{"formula": "EuRu2As2", "sg": "#139", "measured": "saturation moment per atom = 1.352 μB (polycrystal, 2 K, SQUID magnetometry in 10 kOe)", "xc": "r²SCAN", "magnetic moment [μB per atom]": 1.38}
{"formula": "Sc2CoCu2", "sg": "#139", "xc": "r²SCAN", "magnetic moment [μB per atom]": 0.06}
{"formula": "NaBiS2", "sg": "#43", "xc": "r²SCAN", "magnetic moment [μB per atom]": 0.00}
{"formula": "Ag2Mg3(AsO4)3", "sg": "#15", "xc": "r²SCAN", "magnetic moment [μB per atom]": 0.00}
{"formula": "Hf2Fe17", "sg": "P63/mmc", "xc": "r²SCAN", "magnetic moment [μB per atom]": 2.22}
{"formula": "Ba2CuWO6", "sg": "I4/mmm", "xc": "r²SCAN", "magnetic moment [μB per atom]": 0.10}
{"formula": "Ba3InSe4Cl", "sg": "#140", "xc": "r2SCAN+rVV10", "magnetic moment [μB per atom]": 0.00}
{"formula": "ScB6", "sg": "#221", "xc": "r²SCAN", "magnetic moment [μB per atom]": 0.00}